DFT results

1. argutite (GeO2), substitutional fluorine impurity at the oxygen site (F_O): HSE06 hybrid DFT defect magnetic moment μ in the q = +1 state 0 Bohr magnetons
2. MgO (Fm-3m, #225), fluorine–vacancy defect pair (F_O–V_O): HSE06 hybrid DFT E_bind (> 0 is attractive) for (F_O-V_O)[3+] formed from F_O[1+] + V_O[2+] -0.84 eV, E_bind (> 0 is attractive) for (F_O-V_O)[2+] formed from F_O[1+] + V_O[1+] -0.44 eV, E_bind (> 0 is attractive) for (F_O-V_O)[1+] formed from F_O[1+] + V_O[0] 0.04 eV
3. TiHfSc2P4 (P2/m, #10): r2SCAN meta-GGA D(EF) 0.47 per eV per atom
4. TiNi2BaO6 (Cmc21, #36): r2SCAN+U formation energy -2.13 eV per atom
5. Sc4SbTe3 (Pmm2): r2SCAN meta-GGA Debye temperature (elastic) 302.1 K
6. Mo3LiRbO10 (Pnma, #62), Li_i migration, ion charge: 1, path: the easiest that leads in all three directions: r2SCAN on a learned potential's paths 3D migration barrier 0.92 eV
7. Bi3YO4Se2 (Amm2, #38): DFT (PBEsol) average ε∞ 10.55, directionally averaged long-wavelength refractive index 3.248
8. WCuO4 (P-1, #2): r2SCAN meta-GGA (remark: without LO-TO splitting) top zone-centre optical mode 954 cm^-1; vs experiment: highest zone-centre phonon 906 cm⁻¹ (single crystal, Raman scattering)
9. Am3Ga4LaO12 (Pm, #6): r2SCAN meta-GGA energy above the hull (EAH) 30 meV atom⁻¹, energy of cohesion 5.54 eV per atom, crystal density 9.61 g/cm³, SOC-corrected formation energy -2.753 eV per atom
10. Be3N2 (Cmc21, #36): r2SCANh calculated lowest direct bandgap 4.22 eV, crystal density 1.76 g/cm³, decomposition energy (negative if stable) 228 meV atom⁻¹; vs experiment: Be3N2 (Ia-3): band gap 3.8 eV (film, ellipsometry), density 2.71 g/cm³ (printed as specific gravity)
11. Cu2Tl2CsF7 (I4/mmm, #139): r2SCAN+U energy above the hull (EAH) 36 meV atom⁻¹, crystal density 6.86 g/cm³, SOC-corrected formation energy -2.053 eV per atom
12. Ga2Ni4Ba3 (C2/m, #12): r2SCAN meta-GGA interband part of Im ε(ω) at a photon energy of 0.5 eV 62, interband part of Im ε(ω) at a photon energy of 0.75 eV 34, interband part of Im ε(ω) at a photon energy of 1 eV 26, interband part of Im ε(ω) at a photon energy of 1.25 eV 21, interband part of Im ε(ω) at a photon energy of 1.5 eV 16, interband part of Im ε(ω) at a photon energy of 2 eV 14
13. Sc2SrSe4 (Fd-3m, #227): a model fitted to full electron-phonon transport (PBEsol, on bands fitted to HSE06's, with spin-orbit coupling) maximum p-type power factor (direction-averaged, from a model fitted to full matrix elements) 4.0 μW/(cm K²)
14. Ir3CoSr4O12 (P-1, #2): r2SCAN+U average QTAIM atomic volume of Sr 15.4 Å³, average QTAIM atomic volume of Co 8.2 Å³, average QTAIM atomic volume of Ir 11.5 Å³, average QTAIM atomic volume of O 11.8 Å³
15. spinel Cr2CoO4: r2SCAN+U magnetization M 0.43 μ_B/atom; vs experiment: saturation moment per atom 0.0257 μB (spinel)
16. InMn (P6/mmm, #191): HISS lowest zone-center optical phonon frequency (negative if imaginary) 53.47 cm^-1
17. ZnVO5P (C2/c, #15): r2SCAN+U shifted to the HSE06 gap refractive index n (λ → ∞) 1.82, ε∞ 3.32, real refractive index (589 nm) 1.86, static electronic birefringence 0.173, birefringence (λ = 589 nm) 0.198, Abbe number Vd 33
18. P42/mnm MgF2(100) on C2/m MgV2O6(001): r2SCAN+rVV10 work of separation W_sep 0.45 J/m^2, minimum atom–atom distance between film and substrate 2.20 Å, interface dipole potential step ΔV 1.27 eV
19. Ba2AgPuO6 (C2/m): r2SCAN meta-GGA formation energy -2.50 eV per atom
20. PdMgBi2O6 (P21/c, #14), evaluated at temperature T = 600 K: r2SCAN meta-GGA cubic anharmonic force as a percentage of the harmonic force at classical thermal displacements 21, four-phonon share of heat-carrying phonon scattering in per cent 10, off-diagonal contribution to lattice thermal conductivity in percent 32
21. Zn4Sc3Ca (P4/mmm, #123): r2SCAN meta-GGA ρλ figure of merit along the worst transport axis 21.0 ×10⁻¹⁶ Ω m²
22. RbHgTaBr6 (P-31c): r2SCAN+rVV10 average QTAIM atomic volume of Rb 31.9 Å³, average QTAIM atomic volume of Hg 41.8 Å³, average QTAIM atomic volume of Ta 12.2 Å³, average QTAIM atomic volume of Br 38.2 Å³
23. Ti3Ni3PdAs4 (Pm): r2SCAN meta-GGA formation energy -0.74 eV per atom
24. La2NiAgZn (P21/m): r2SCAN meta-GGA mean Bader charge on lanthanum atoms 1.24 e, mean Bader charge on nickel atoms -1.02 e, mean Bader charge on silver atoms -1.12 e, mean Bader charge on zinc atoms -0.33 e
25. Co3Si (Pm-3m), +1.5% biaxial strain in the (111) plane: r2SCAN+SOC (remark: doubtful: the run may have ended in a false, metastable or unconverged electronic or spin state) electronic density of states near the Fermi level (within about 0.2 eV) 1.388 states/eV per atom, largest single-site spin moment (m_max) 1.319 Bohr magnetons, highest atom-resolved orbital moment mL in absolute value 0.066 Bohr magnetons
26. Ca3P2 (C2/m, #12): r2SCAN+rVV10 shifted to the HSE06 gap calculated absorption onset energy minus bandgap 0.29 eV, photon energy at which the direct absorption coefficient reaches 10 μm⁻¹ 2.90 eV, absorption coefficient at 589 nm from direct transitions 0.00 per μm, ideal solar cell efficiency for a 0.5 μm thick absorber with direct absorption only 8.1 %
27. Sr4Mn3O10 (Cmce): r2SCAN+U incompressibility 116 GPa
28. Al2ZnPd2 (P-3m1, #164): r2SCAN meta-GGA formation energy -0.67 eV per atom
29. Y3RuO7 (Amm2): r2SCAN and HSE06 maximum thickness-shear electromechanical coupling coefficient k² 19.8 %, largest effective transverse piezoelectric coefficient of a clamped film 2.74 C m⁻², maximum energy harvesting figure of merit 20.2 GPa
30. Al4P2AsSb (P-4m2, #115): MGGAC calculated min. direct gap 1.680 eV
31. Al3InP3Sb (Pmm2, #25): r2SCAN meta-GGA (remark: doubtful) directional harmonic mean hole mass ⟨1/mh*⟩⁻¹ 0.288 mₑ
32. Hf2CrK2S6 (C2/m, #12): r2SCAN meta-GGA average volume per atom 24.2 Å³/atom